Computed values

| compound | space group | theory | molar heat capacity at constant volume at 50 K [J/(mol K)] | molar heat capacity at constant volume at 100 K [J/(mol K)] | molar heat capacity at constant volume at 200 K [J/(mol K)] | molar heat capacity at constant volume at 298 K [J/(mol K)] | molar heat capacity at constant volume at 600 K [J/(mol K)] | molar heat capacity at constant volume at 1000 K [J/(mol K)] | observed |
|---|---|---|---|---|---|---|---|---|---|
| Rb2Hg(SeO3)2 | R-3m | DFT (r2SCAN) | 91 | 148 | 199 | 227 | 258 | 268 | - |
| rhombohedral Sr₃CaCoO₆ (strontium calcium cobalt oxide) | R3̄c, #167 | r2SCAN+U | 32 | 97 | 186 | 226 | 261 | 270 | - |
| cubic zinc(II) sulfide (ZnS) | - | DFT (r2SCAN) | 11.6 | 25.4 | 40.0 | 45.0 | 48.6 | 49.4 | heat capacity 46.02 J/(mol K) (sphalerite, 298 K) |
| rhombohedral RbLaSeS | R3m, #160 | r2SCAN+rVV10 | 43.2 | 75.2 | 92.4 | 96.4 | 98.8 | 99.6 | - |
| chalcopyrite silver indium ditelluride (AgInTe2) | - | r2SCAN+rVV10 | 52.8 | 81.2 | 94.4 | 97.2 | 99.2 | 99.6 | - |
| monoclinic Cu(BF₄)₂ (cupric tetrafluoroborate) | C2/m, #12 | r2SCAN+rVV10 | 52 | 95 | 152 | 189 | 241 | 261 | - |
| tetragonal Cu₂O (dicopper oxide) | I4₁/amd, #141 | DFT (r2SCAN) | 24.6 | 42.3 | 56.7 | 64.2 | 71.4 | 73.5 | Cu2O (Pn-3m): heat capacity 63.68 J/(mol K) (298 K) |
| beta-lead monoxide (PbO) | Pbcm, #57 | r2SCAN+rVV10 | 16.8 | 27.0 | 39.2 | 44.2 | 48.4 | 49.4 | heat capacity 45.8 J/(mol K) (298.15 K, evaluated compilation) |